Computed values

Measurements on K2SiF6 (Fm-3m) at ambient pressure find a = 8.142 Å. Measurements on K2SiF6 (hieratite, Fm-3m) at ambient pressure find a density of 2.75 g/cm³. At the PBEsol level, hieratite (potassium silicofluoride) (at a pressure of 3 GPa) shows an a of 7.799 angstrom, a calculated density of 3.085 g/cm3, an avg. NN distance r_NN of 1.938 angstrom, a shortest K nearest-neighbour distance of 2.768 angstrom, a longest center-to-vertex distance in the K coordination polyhedron of 2.768 angstrom and a volume change of -9.812 %.